DFT results

Crystal & Space group & System & Theory & Remark & Bulk modulus B$_{0}$ [GPa] & observed \\
\hline
InLa$_{2}$O$_{6}$Sc & No. 14 & - & r²SCAN & - & 163 & - \\
AgBaLaSeTe$_{2}$ & No. 63 & - & r2SCAN+rVV10 & - & 42 & - \\
Ba2Ag4CuGe3 & P-4m2 & - & PET-MAD-S 1.6 (machine-learned potential) & - & 62 & - \\
MoSn$_{2}$ & No. 140 & - & r²SCAN & - & 127 & - \\
CrCuMnO$_{4}$ & No. 74 & - & r2SCAN+U & - & 177 & - \\
Cu$_{3}$Ga$_{2}$InNi$_{6}$ & No. 164 & - & r²SCAN & - & 173 & - \\
CuGeHf & No. 139 & - & r²SCAN & - & 148 & - \\
Ag8Al & I4/mmm & - & HISS & - & 93 & - \\
NbIrCo & P63/mmc & - & BEEF-vdW & - & 254 & - \\
O$_{13}$Ru$_{4}$Tl$_{4}$ & No. 166 & - & r²SCAN & - & 154 & - \\
CuNiSb & P4/nmm & - & PET-OMat-S (machine-learned potential) & - & 101 & - \\
WMoRu5Ir & Amm2 & - & SevenNet-0 (machine-learned potential) & - & 315 & - \\
ErGaZn & No. 186 & - & r²SCAN & - & 85 & - \\
MoO$_{12}$Sb$_{6}$ & No. 148 & - & HSE & - & 13 & - \\
Eu4As2O & I4/mmm & - & r2SCAN+rVV10 & - & 59 & - \\
Ba$_{2}$BrSb & No. 166 & constrained to the Ba$_{2}$BiBr lattice & PBEsol+D3(BJ) & doubtful: it relaxed to a cell whose proportions differ from the given one's by over 8% & 24 & - \\
NiPdScZn & No. 216 & - & r²SCAN & - & 136 & - \\
RbCdI$_{3}$·H$_{2}$O & No. 9 & - & r2SCAN+rVV10 & - & 13 & - \\
C$_{7}$H$_{3}$Cl$_{2}$N & No. 12 & - & r2SCAN+rVV10 & - & 12 & - \\
C$_{12}$H$_{16}$B$_{2}$CaO$_{6}$ & No. 2 & - & r2SCAN+rVV10 & - & 17 & - \\
MgSO$_{4}$·H$_{2}$O & No. 15 & - & r2SCAN+rVV10 & - & 62 & bulk modulus 48.1 GPa (high-pressure XRD) \\
ordered Sn$_{1.5}$Si$_{1.5}$N$_{4}$ & No. 6 & - & MACE-MPA-0 (machine-learned potential) & - & 137 & - \\
Li2AgSn & Fm-3m & - & r²SCAN & - & 46 & - \\
PrPtGa2 & Cmcm & - & r²SCAN & - & 92 & - \\
FeOPdTe & No. 129 & - & CHGNet 0.3.0 (machine-learned potential) & doubtful: it relaxed to a cell whose proportions differ from the given one's by over 8% & 81 & - \\
Ga$_{2}$LaPtZn & No. 44 & - & r²SCAN & - & 97 & - \\
TeZn & - & - & BEEF-vdW & - & 40 & bulk modulus 51 GPa (cubic ZnS type, mean cation polyhedral modulus, equals crystal's by symmetry) \\
GeAsTe & Pnna & - & r2SCAN+rVV10 & - & 22 & - \\
Sb$_{3}$Ti$_{4}$ & No. 220 & - & r²SCAN & - & 109 & - \\
CaGeO$_{3}$ & No. 148 & - & r²SCAN & - & 159 & CaGeO3 (Pnma): bulk modulus 194.6 GPa (ultrasonic interferometry with synchrotron X-rays) \\
Ca3AlN3 & P21/c & - & r²SCAN & - & 103 & - \\
MoN$_{2}$OSr & No. 1 & - & r²SCAN & - & 124 & - \\